Simulation summary

- ordered Cs0.5K0.375Na0.125F (R-3m, No. 166): HSE calculated E_gap 7.55 eV
- Fe2CoNiSr4O12 (Cm, No. 8): HSE calculated E_gap 0.00 eV
- OsTi2 (P-3m1, No. 164): HSE calculated E_gap 0.00 eV
- CrYTeO6 (P-31c, No. 163): HSE calculated E_gap 4.52 eV
- ordered K0.5Na0.5BaBO3 (C2/m, No. 12): HSE calculated E_gap 5.13 eV
- AlMgTlI2Br4 (C2, No. 5): HSE calculated E_gap 3.91 eV
- AgCaSb (Pnma, No. 62), +1.5% biaxial strain in (001), no Poisson relaxation: HSE calculated E_gap 0.52 eV
- Ca3SiO (Imma, No. 74): GW (G0W0@r2SCAN) calculated E_gap 0.96 eV [measured: band gap 0.87 eV (powder, diffuse reflectance)]
- ordered Al0.25Ga0.75SCl (Cm, No. 8): GW (G0W0@r2SCAN) calculated E_gap 5.63 eV
- Zn3Cu8Y (P3m1, No. 156): r²SCAN calculated E_gap 0.00 eV
- Ti2BrCl3 (Pmn21): HSE calculated E_gap 2.59 eV
- BaSeBr (Immm, No. 71), -4.5% strain applied along the [010] axis: B3PW91 calculated E_gap 2.78 eV